| compound | symmetry | theory | result | lab value |
|---|---|---|---|---|
| MgAl2Se4 | P-42m | r2SCAN meta-GGA | lowest zone-center optical phonon frequency (negative if imaginary) 94.87 1/cm; mean linear expansion coefficient α at 300 K 6.462 10⁻⁶/K; Grüneisen γ(300 K) 0.574; Cp(300 K) 158.27 J/(mol K); entropy at 298.15 K 218.47 J/(mol K) | - |
| TiNb3 | P4/mmm | r2SCAN meta-GGA | lowest zone-center optical phonon frequency (negative if imaginary) 99.10 1/cm; mean linear expansion coefficient α at 300 K 8.708 10⁻⁶/K; Grüneisen γ(300 K) 1.772; Cp(300 K) 101.40 J/(mol K); entropy at 298.15 K 149.72 J/(mol K) | - |
| LaCuAl6 | P4/mmm | GGA-PBEsol | lowest zone-center optical phonon frequency (negative if imaginary) 79.67 1/cm; mean linear expansion coefficient α at 300 K 12.46 10⁻⁶/K; Grüneisen γ(300 K) 1.525; Cp(300 K) 184.72 J/(mol K); entropy at 298.15 K 228.16 J/(mol K) | - |
| CoNi2Al3 | P4/mmm | PET-OMAD-S (machine-learned potential) | lowest zone-center optical phonon frequency (negative if imaginary) 144.6 1/cm; mean linear expansion coefficient α at 300 K 12.51 10⁻⁶/K; Grüneisen γ(300 K) 1.936; Cp(300 K) 135.30 J/(mol K); entropy at 298.15 K 146.88 J/(mol K) | - |
| Al3In3P4As2 | P3m1 | r2SCAN meta-GGA | lowest zone-center optical phonon frequency (negative if imaginary) 37.68 1/cm; mean linear expansion coefficient α at 300 K 3.117 10⁻⁶/K; Grüneisen γ(300 K) 0.452; Cp(300 K) 265.2 J/(mol K); entropy at 298.15 K 353.9 J/(mol K) | - |
| TaAl | P21/m | PET-OMAD-S (machine-learned potential) | lowest zone-center optical phonon frequency (negative if imaginary) 110.5 1/cm; mean linear expansion coefficient α at 300 K 7.686 10⁻⁶/K; Grüneisen γ(300 K) 1.547; Cp(300 K) 45.60 J/(mol K); entropy at 298.15 K 58.34 J/(mol K) | TaAl (phase not stated): linear thermal expansion coefficient 11.43 10⁻⁶/K |
| LuAlO3 | P21/m | r2SCAN meta-GGA | lowest zone-center optical phonon frequency (negative if imaginary) 86.90 1/cm; mean linear expansion coefficient α at 300 K 3.817 10⁻⁶/K; Grüneisen γ(300 K) 0.774; Cp(300 K) 89.95 J/(mol K); entropy at 298.15 K 85.80 J/(mol K) | - |
| BeCdGe2As4 | I-4 | GGA-PBEsol | lowest zone-center optical phonon frequency (negative if imaginary) 62.90 1/cm; mean linear expansion coefficient α at 300 K 5.796 10⁻⁶/K; Grüneisen γ(300 K) 0.692; Cp(300 K) 181.60 J/(mol K); entropy at 298.15 K 255.12 J/(mol K) | - |
| BaPt3O6 | Cmmm | r2SCAN meta-GGA | lowest zone-center optical phonon frequency (negative if imaginary) 69.43 1/cm; mean linear expansion coefficient α at 300 K 4.730 10⁻⁶/K; Grüneisen γ(300 K) 1.043; Cp(300 K) 194.9 J/(mol K); entropy at 298.15 K 212.2 J/(mol K) | - |
| yttrium orthoaluminate (YAlO3) | P21/m | GGA-PBEsol | lowest zone-center optical phonon frequency (negative if imaginary) 91.23 1/cm; relative permittivity εr (electronic contribution, averaged over directions) 3.359; mean linear expansion coefficient α at 300 K 3.913 10⁻⁶/K; Grüneisen γ(300 K) 0.735; Cp(300 K) 91.25 J/(mol K); entropy at 298.15 K 82.65 J/(mol K) | YAlO3 (Pnma): heat capacity 91.3 J/(mol K) (298 K, quoted from Aggarwal et al.); YAlO3 (orthorhombic distorted perovskite (Pbnm), Pnma): electronic permittivity 3.7 (single crystal, along c, 300 K, spectroscopic ellipsometry); YAlO3 (perovskite, Pnma): linear thermal expansion coefficient 9 10⁻⁶/K (single crystal) |
| In5AsSb4 | I-4m2 | GGA-PBEsol | lowest zone-center optical phonon frequency (negative if imaginary) 34.14 1/cm; mean linear expansion coefficient α at 300 K 3.948 10⁻⁶/K; Grüneisen γ(300 K) 0.440; Cp(300 K) 241.6 J/(mol K); entropy at 298.15 K 443.1 J/(mol K) | - |
| In6PAs4Sb | Pmm2 | PET-OMAD-S (machine-learned potential) | lowest zone-center optical phonon frequency (negative if imaginary) 33.85 1/cm; mean linear expansion coefficient α at 300 K 4.503 10⁻⁶/K; Grüneisen γ(300 K) 0.519; Cp(300 K) 285.0 J/(mol K); entropy at 298.15 K 480.0 J/(mol K) | - |
| Mg2AuAg | Fm-3m | GGA-PBEsol | lowest zone-center optical phonon frequency (negative if imaginary) 78.85 1/cm; mean linear expansion coefficient α at 300 K 19.44 10⁻⁶/K; Grüneisen γ(300 K) 2.166; Cp(300 K) 98.68 J/(mol K); entropy at 298.15 K 155.48 J/(mol K) | - |
| GaAlPN | P-4m2 | GGA-PBEsol | lowest zone-center optical phonon frequency (negative if imaginary) 91.81 1/cm; mean linear expansion coefficient α at 300 K 4.765 10⁻⁶/K; Grüneisen γ(300 K) 0.799; Cp(300 K) 79.36 J/(mol K); entropy at 298.15 K 78.52 J/(mol K) | - |
| AgAl3 | Cmcm | PET-OMAD-S (machine-learned potential) | lowest zone-center optical phonon frequency (negative if imaginary) 69.66 1/cm; mean linear expansion coefficient α at 300 K 19.42 10⁻⁶/K; Grüneisen γ(300 K) 2.182; Cp(300 K) 96.52 J/(mol K); entropy at 298.15 K 128.20 J/(mol K) | - |
| PtO | P42/mmc | r2SCAN meta-GGA | lowest zone-center optical phonon frequency (negative if imaginary) 135.9 1/cm; mean linear expansion coefficient α at 300 K 4.626 10⁻⁶/K; α⊥c(300 K) 3.650 10⁻⁶/K; linear thermal expansion coefficient parallel to the c axis at 300 K 6.577 10⁻⁶/K; Grüneisen γ(300 K) 1.179; Cp(300 K) 37.96 J/(mol K) | - |
| ScWN3 | P21/m | PET-OMAD-S (machine-learned potential) | lowest zone-center optical phonon frequency (negative if imaginary) 85.34 1/cm; mean linear expansion coefficient α at 300 K 8.941 10⁻⁶/K; Grüneisen γ(300 K) 0.893; Cp(300 K) 90.15 J/(mol K); entropy at 298.15 K 90.45 J/(mol K) | - |
| cinnabar-type mercury selenide (HgSe) | - | r2SCAN meta-GGA | lowest zone-center optical phonon frequency (negative if imaginary) 29.02 1/cm; mean linear expansion coefficient α at 300 K 24.44 10⁻⁶/K; α⊥c(300 K) 24.27 10⁻⁶/K; linear thermal expansion coefficient parallel to the c axis at 300 K 24.78 10⁻⁶/K; Grüneisen γ(300 K) 0.787; Cp(300 K) 49.28 J/(mol K) | HgSe (F-43m): linear thermal expansion coefficient 5.5 10⁻⁶/K (300 K), Grüneisen parameter 0.17 (high-temperature value, thermal expansion), heat capacity 49.8 J/(mol K) (300 K); HgSe (sphalerite, F-43m): linear thermal expansion coefficient 5.46 10⁻⁶/K (300 K) |
| BaBe2N2 | I4/mcm | PET-OMAD-S (machine-learned potential) | lowest zone-center optical phonon frequency (negative if imaginary) 94.14 1/cm; mean linear expansion coefficient α at 300 K -0.323 10⁻⁶/K; α⊥c(300 K) 11.59 10⁻⁶/K; linear thermal expansion coefficient parallel to the c axis at 300 K -24.15 10⁻⁶/K; Grüneisen γ(300 K) -0.043; Cp(300 K) 81.70 J/(mol K) | - |
| MoRu2Si | P4/mmm | PET-OMAD-S (machine-learned potential) | lowest zone-center optical phonon frequency (negative if imaginary) 147.4 1/cm; mean linear expansion coefficient α at 300 K 7.536 10⁻⁶/K; Grüneisen γ(300 K) 2.187; Cp(300 K) 91.80 J/(mol K); entropy at 298.15 K 110.12 J/(mol K) | - |
| SrAuO2 | C2/m | r2SCAN meta-GGA | lowest zone-center optical phonon frequency (negative if imaginary) 60.51 1/cm; mean linear expansion coefficient α at 300 K 9.333 10⁻⁶/K; Grüneisen γ(300 K) 1.164; Cp(300 K) 85.28 J/(mol K); entropy at 298.15 K 111.68 J/(mol K) | - |
| nickel diarsenide (NiAs2) | C2/c | GGA-PBEsol | lowest zone-center optical phonon frequency (negative if imaginary) 39.80 1/cm; mean linear expansion coefficient α at 300 K -1.617 10⁻⁶/K; Grüneisen γ(300 K) -0.149; Cp(300 K) 69.00 J/(mol K); entropy at 298.15 K 96.12 J/(mol K) | - |
| CdMg3O4 | Cmmm | PET-OMAD-S (machine-learned potential) | lowest zone-center optical phonon frequency (negative if imaginary) 146.7 1/cm; mean linear expansion coefficient α at 300 K 11.64 10⁻⁶/K; Grüneisen γ(300 K) 1.650; Cp(300 K) 163.84 J/(mol K); entropy at 298.15 K 147.44 J/(mol K) | - |
| WMoRhPt | Pmmm | PET-OMAD-S (machine-learned potential) | lowest zone-center optical phonon frequency (negative if imaginary) 106.3 1/cm; mean linear expansion coefficient α at 300 K 8.011 10⁻⁶/K; Grüneisen γ(300 K) 2.518; Cp(300 K) 96.76 J/(mol K); entropy at 298.15 K 136.32 J/(mol K) | - |